With SG4, we obtain for beta-PtO2 (Pnnm) (-4.5% uniaxial strain along [001]) a volume of 10 Å³ per atom. Calculations on TlSb(SO4)2 (P-3) with r²SCAN yield a volume of 16 Å³ per atom. Calculations on Ba2ScTaS6 (R-3m) with r²SCAN yield a volume of 25 Å³ per atom. With r²SCAN, we obtain for zinc-blende gallium nitride a volume of 11 Å³ per atom. Experimentally, GaN (P63mc) has a volume of 11.52 Å³/atom (diffraction). Calculations on wolframite-type zinc molybdate with r²SCAN yield a volume of 11 Å³ per atom. As measured, ZnMoO4 (P-1) has a volume of 14.27 Å³/atom (diffraction). Calculations on Na2Ni3O5 (P-1) with r2SCAN+U yield a volume of 10 Å³ per atom. Calculations on TlGeSe3 (R-3c) with r²SCAN yield a volume of 32 Å³ per atom. Calculations on IGZO (InGaZnO4) (R3m) (under 16 GPa pressure) with GGA-PBEsol yield a volume of 11 Å³ per atom.